DFT results

Formula & Space group & measured & Method & Remark & Result \\
\hline
CrPrTeO6 & #163 & - & r²SCAN+U & - & vibrational contribution to the entropy at 50 K 11.7 J/(mol K); vibrational contribution to the entropy at 100 K 40.5 J/(mol K); vibrational contribution to the entropy at 200 K 104.4 J/(mol K); vibrational contribution to the entropy at 298 K 162.9 J/(mol K); vibrational contribution to the entropy at 600 K 294.3 J/(mol K); vibrational contribution to the entropy at 1000 K 403.2 J/(mol K) \\
La$_3$Mg$_2$Ag$_3$In & Amm2, no. 38 & - & r²SCAN & - & E$_{hull}$ 9 meV/atom; cohesion energy 3.27 eV/atom; density of states at the Fermi energy 0.90 per eV per atom; bare linear specific-heat coefficient γ$_b$ 18.99 mJ/(mol K²); D$_{calc}$ 6.40 g/cm³ \\
CaAlNbIr2 & I-4m2 & - & PBEsol+DMFT & - & electronic specific-heat coefficient γ 9.865 mJ/(mol K²) \\
Pt & Fm-3m & heat capacity 25.9 J/(mol K) (298.15 K, evaluated compilation), standard entropy 9.95 cal/(mol K) (Ag type (fcc), 298 K) & PBEsol & doubtful: the average over energy may be far from the value at the Fermi level itself, and can even change the other way & isobaric heat capacity at 300 K 25.78 J/(mol K); entropy at 298.15 K 40.87 J/(mol K) \\